DFT results

1. C14H18N6 [P-1, triclinic]: r²SCAN+rVV10 V/N 8 Å3/atom [experiment: volume = 8.11 Å³/atom (294 K, diffraction)]
2. CsIr3O6 [Cmcm, orthorhombic]: r2SCAN V/N 18 Å3/atom
3. Ag2IrWO6 [P21/m, monoclinic]: r2SCAN V/N 13 Å3/atom
4. PdCu2In2 [R-3m, rhombohedral]: r2SCAN V/N 16 Å3/atom
5. C8H14O4 [P1, triclinic], (010) biaxial strain, ε = -0.5%: MACE-MPA-0+D3(BJ) (machine-learned potential) (remark: doubtful: it relaxed to a cell whose proportions differ from the given one's by over 8%) V/N 9 Å3/atom [experiment: unstrained C8H14O4 (P1): volume = 8.53 Å³/atom (296 K, diffraction)]
6. Ti2Nb2MoNi [P4mm, tetragonal]: HSEsol V/N 15 Å3/atom
7. scheelite-type yttrium vanadate [I41/a, tetragonal]: SevenNet-0 (machine-learned potential) V/N 12 Å3/atom [experiment: YVO4 (I41/amd): volume = 13.28 Å³/atom (diffraction)]
8. Ti3Fe2Ag [P4/mmm, tetragonal]: PBEsol V/N 14 Å3/atom
9. Zn3Sb2P4 [P21]: r²SCAN+rVV10 V/N 23 Å3/atom
10. Pt6SnPb5 [R32], -0.75% biaxial strain in the (0001) plane: r²SCAN+SOC V/N 22 Å3/atom
11. Na4SnTe4 [P-421c, tetragonal]: r2SCAN V/N 34 Å3/atom [experiment: Na4SnTe4 (P212121): volume = 32.46 Å³/atom (diffraction)]
12. Co3Rh [Pmmn]: r2SCAN V/N 12 Å3/atom
13. ZnIn2SnN4 [Pmm2, orthorhombic]: PBEsol V/N 14 Å3/atom
14. Ba5RhIn [C2/c]: r2SCAN V/N 48 Å3/atom
15. Mg4MnSe2Te3 [Imm2, orthorhombic]: PET-OMat-S (machine-learned potential) (remark: not the ground state) V/N 31 Å3/atom
16. Ta2Nb2MoP5 [P-6m2, hexagonal]: AM05 V/N 15 Å3/atom
17. YPd5As [P4/mmm, tetragonal]: r2SCAN V/N 17 Å3/atom
18. Sn2Cd4SeTe5 [P3m1, trigonal]: PET-MAD-S 1.6 (machine-learned potential) V/N 29 Å3/atom
19. C10H10N2O7S2Zn2 [C2/c]: r²SCAN+rVV10 V/N 11 Å3/atom
20. K4SiO4 [P21/c]: r2SCAN V/N 17 Å3/atom [experiment: volume = 17.59 Å³/atom (diffraction)]
21. PdNi5 [P-6m2, hexagonal]: r2SCAN V/N 11 Å3/atom
22. gamma-TiAl [P4/mmm]: LDA V/N 15 Å3/atom
23. NaSrHgBi [F-43m]: HSE06 V/N 31 Å3/atom
24. cadmium germanium nitride (CdGeN2) [I-42d, tetragonal]: vdW-DF-C09 V/N 13 Å3/atom
25. RbGaH4 [F-43m, cubic]: vdW-DF-cx V/N 18 Å3/atom
26. Nb7Te6 [P-1, triclinic]: r2SCAN V/N 24 Å3/atom
27. InGa2Sc3N6 [Amm2, orthorhombic], (001) biaxial strain, ε = -2%: PET-MAD-S 1.6 (machine-learned potential) V/N 13 Å3/atom
28. Mg3ZnO4 [P-6m2, hexagonal], (0001) biaxial strain, ε = +0.75%: r2SCAN V/N 11 Å3/atom
29. SrZrPt2Zn2 [P-3m1]: r2SCAN V/N 21 Å3/atom
30. V6SnSi [Pm-3, cubic]: r2SCAN V/N 14 Å3/atom
31. AuSb2F12 [P-1, triclinic]: r²SCAN+rVV10 V/N 14 Å3/atom
32. LiYPtSi [F-43m, cubic]: MACE-MPA-0 (machine-learned potential) V/N 17 Å3/atom